[HSE06 + SOC] Al₂SnS₄ [Cccm, #66], free holes: highest power factor over relaxation time (with a coefficient of at least 100 microvolt per K, 300 K) = 3.5 ×10¹⁰ W/(m K² s)
[r2SCAN] Ca₆ZrO₈ [Fm-3m, #225]: mean Bader charge (Ca) = 1.55 e, mean Bader charge (Zr) = 2.56 e, mean Bader charge (O) = -1.48 e
[r²SCAN+rVV10] C₁₁H₁₄O₅ [P2₁, #4]: electrons per atom (filled shells, C 2p) = 2.7, band centre from the valence band top (filled shells, C 2p) = -5.18 eV, electrons per atom (filled shells, H 1s) = 0.6, band centre from the valence band top (filled shells, H 1s) = -5.64 eV, electrons per atom (filled shells, O 2p) = 4.5, band centre from the valence band top (filled shells, O 2p) = -4.34 eV
[PBEsol] ordered MgSe₀.₅Te₀.₅ [P3m1, #156]: elastic constant C33 = 60.43 GPa, elastic constant C44 = 11.34 GPa, Poisson's ratio (Hill average) = 0.360, longitudinal speed of sound in a polycrystal = 4.014 km/s, transverse speed of sound in a polycrystal = 1.877 km/s, elastic Debye temperature = 203.4 K
[r²SCAN+rVV10] I41/amd WB(001) on P41212 TeO2(101): shortest distance across = 1.43 Å, interface dipole = 0.0961 eV
[HSE06] Mg₂CoSn [P6₃/mmc, #194]: volume = 17.8 Å³ per atom
[RPBE] antifluorite Mg₂Pb: volume = 28.6 Å³ per atom [lab value: volume 26.38 Å³/atom (293 K, diffraction)]
[r²SCAN+U] SrCo₄O₈ [C2/m, #12], T = 300 K: frequency below which heat is carried (50%) = 162 cm-1, frequency below which heat is carried (90%) = 343 cm-1